Computed values

tetragonal Cu2Si2Th (space group I4/mmm, #139), hole carriers by r²SCAN + SOC (remark: The undoped crystal's own electrons and holes change the coefficient by 10 μV/K or more up to 10²¹ per cm³ at 300 K, up to 10²¹ at 600 K and up to 10²¹ at 900 K, and the second set's often at heavier doping and lower temperature too. Those values, of which some even have their sign reversed, hang on the overlap, and on giving electrons and holes the same relaxation time. r2SCAN can close a real gap) => largest ratio of power factor to scattering time at 300 K 0.79 ×10¹⁰ W/(m K² s), largest ratio of power factor to scattering time at 600 K 0.60 ×10¹⁰ W/(m K² s), largest ratio of power factor to scattering time at 900 K 0.035 ×10¹⁰ W/(m K² s)
orthorhombic Cu6NiZn5 (space group Immm, #71) by DFT-r2SCAN => Vzz at the Ni nucleus -1.99 ×10²¹ V/m², ηQ(Ni) 0.61, magnitude of e²qQ/h at the Ni site 7.80 MHz, highest-frequency Ni NQR line 4.13 MHz
rhombohedral BaHf4S8 (space group R-3m, #166) by r²SCAN+rVV10 => spectral width of the indefinite-permittivity range 1.07 eV, mean interband ε″ (800–2500 nm) 0.74
triclinic C24H28Cl4N4O4Pt (space group P-1, #2) by r²SCAN+rVV10 => heat of formation -0.18 eV atom⁻¹
rhombohedral Cu2O12S3 (space group R-3, #148) by DFT-r2SCAN => average Bader volume per Cu atom 7.7 Å^3, average Bader volume per S atom 3.4 Å^3, average Bader volume per O atom 14.4 Å^3
tetragonal As2CuSc (space group I4/mmm, #139) by DFT-r2SCAN => Sc 3d contribution to N(EF) in states per eV per Sc atom 0.17, Cu 3d contribution to N(EF) in states per eV per Cu atom 0.077, As 4s contribution to N(EF) in states per eV per As atom 0.021, As 4p contribution to N(EF) in states per eV per As atom 0.21
monoclinic IrSrY3 (space group P21/m, #11) by DFT-r2SCAN => μ_Sr 0.10 μ_B
TbHg(100) grown on MgAs4(100) by r²SCAN+rVV10 (remark: this method failed a lab check: work of separation) => work of separation 2.71 J/m^2
chalcomenite (CuSeO3·2H2O) by r²SCAN and HSE06 => largest thickness-shear coupling k² 1.2 %, highest e31,f under substrate clamping 0.24 C/m2, largest energy harvesting figure of merit e31,f²/ε 1.0 GPa
trigonal BO4V (space group P3121, #152) by r²SCAN+U => shear modulus μ 40 GPa, tensile modulus 88 GPa
TiGe2O6 (space group C2/c), holes by r²SCAN + SOC => S at carrier concentration 1e+18 cm⁻³ and T = 900 K 814 μV/K, S at carrier concentration 1e+19 cm⁻³ and T = 900 K 616 μV/K, S at carrier concentration 1e+20 cm⁻³ and T = 900 K 418 μV/K, S at carrier concentration 1e+21 cm⁻³ and T = 900 K 222 μV/K
rhombohedral germanium monoselenide (space group R-3m, #166) by HSE06 + SOC => undoped Seebeck coefficient at 300 K -190 μV/K, undoped Seebeck coefficient at 600 K -117 μV/K, undoped Seebeck coefficient at 900 K -92 μV/K
hexagonal nickel polonide (space group P63/mmc, #194) by PBEsol + SOC => intrinsic resistivity at 300 K 22.0 micro-ohm cm
WNiPt2 (space group Pmmm) by DFT-r2SCAN => bulk modulus B 291 GPa
K (space group Im-3m) by DFT-r2SCAN => crystal cohesive energy 0.85 eV atom⁻¹ [measured: cohesive energy 89.62 kJ/mol (atomisation enthalpy from standard state)]
Gd2BiO2 (space group I4/mmm) by DFT-r2SCAN => magnitude of e²qQ/h at the Bi site 820 MHz, highest-frequency Bi NQR line 137 MHz, Vzz at the O nucleus 0.84 ×10²¹ V/m², ηQ(O) 0.03, magnitude of e²qQ/h at the O site 0.522 MHz, highest-frequency O NQR line 0.157 MHz
hexagonal CuNiSr (space group P-6m2, #187) by DFT-r2SCAN => resistivity–mean free path product along the worst axis 30.9 ×10⁻¹⁶ Ω m²
cubic iron trifluoride (space group Pm-3m, #221) by r²SCAN+U => cell volume per atom 14.3 Å^3/atom [measured: FeF3 (R-3c): volume 12.98 Å³/atom (diffraction)]
cubic CaNp3O12Rb4 (space group Im-3m, #229) by r²SCAN+U => NN Np–O separation 1.93 Å, NN Ca–O separation 2.38 Å, NN Rb–O separation 3.05 Å
rhombohedral As2Ge2MgSe2 (space group R-3m, #166) by r²SCAN+rVV10 => shear modulus μ 25 GPa, tensile modulus 61 GPa
rhombohedral zinc(II) oxide (space group R3m, #160) by DFT-r2SCAN => energy above the convex hull 0.0 meV atom⁻¹, cohesive energy Ec 3.79 eV atom⁻¹, crystallographic density Dx 5.73 g/cm3 [measured: ZnO (hexagonal, P63mc): density 5606 kg/m³ (293 K); ZnO (wurtzite, P63mc): cohesive energy 3.76 eV per atom]
monoclinic yttrium carbodiimide (space group C2/m, #12), n-type conduction by r²SCAN + SOC => S at carrier concentration 1e+18 cm⁻³ and T = 900 K -686 μV/K, S at carrier concentration 1e+19 cm⁻³ and T = 900 K -488 μV/K, S at carrier concentration 1e+20 cm⁻³ and T = 900 K -290 μV/K, S at carrier concentration 1e+21 cm⁻³ and T = 900 K -96 μV/K
tetragonal NiTa7 (space group I4/mmm, #139) by optB88-vdW => density of states within about 0.2 eV of the Fermi energy 0.750 states/eV per atom
monoclinic Hf2ReS3Se3 (space group Cm, #8) by r²SCAN+D3(BJ) => calculated band gap 0.00 eV
ZrInAl2 (space group I-4m2), neutral In-on-Zr antisite, 36-atom cell by v2-sregTM => density of states within about 0.4 eV of the Fermi energy 0.346 states/eV per atom
orthorhombic N2OTaY(110) surface (space group Pmc21, #26), film 6.3 angstroms in thickness by TASK => calculated smallest direct gap 3.107 eV [measured: bulk N2OTaY (alloy, Pnma): band gap 2.1 eV (diffuse reflectance)]
Sc3MgCo8 (space group R3m) by DFT-r2SCAN => μ_0M_s 0.71 T, spin polarisation at the Fermi level -59 %
rhombohedral La2Rh (space group R-3m, #166), (0001) plane strained biaxially by -0.8% by DFT (LDA) (remark: doubtful: it relaxed to a cell whose proportions differ from the given one's by over 8%) => cell volume per atom 28.1 Å^3/atom
tetragonal Al6CaPd (space group P4/mmm, #123) by DFT-r2SCAN => density of states within about 0.2 eV of the Fermi energy 0.278 states/eV per atom
tetragonal CZTSe (space group I-42m, #121) by r²SCAN + SOC (remark: The undoped crystal's own electrons and holes change the coefficient by 10 μV/K or more up to 10¹⁹ per cm³ at 300 K, up to 10²⁰ at 600 K and up to 10²⁰ at 900 K, and the second set's often at heavier doping and lower temperature too. Those values, of which some even have their sign reversed, hang on the gap, and on giving electrons and holes the same relaxation time. r2SCAN usually makes a gap too narrow. HSE06 gives these bands a gap of 0.57 eV) => intrinsic carrier density at 300 K 1.7e+18 cm⁻³, intrinsic carrier density at 600 K 9.7e+18 cm⁻³, intrinsic carrier density at 900 K 3.3e+19 cm⁻³
cubic Pt2Tm (space group Fd-3m, #227) by DFT-r2SCAN => heat of formation -1.21 eV atom⁻¹
Mn5Ir3 (space group Pbam) by DFT-r2SCAN => crystallographic density Dx 12.80 g/cm3, E_compound − E_competing phases 2 meV atom⁻¹, cohesive energy Ec 5.10 eV atom⁻¹, N(EF) 0.42 per eV per atom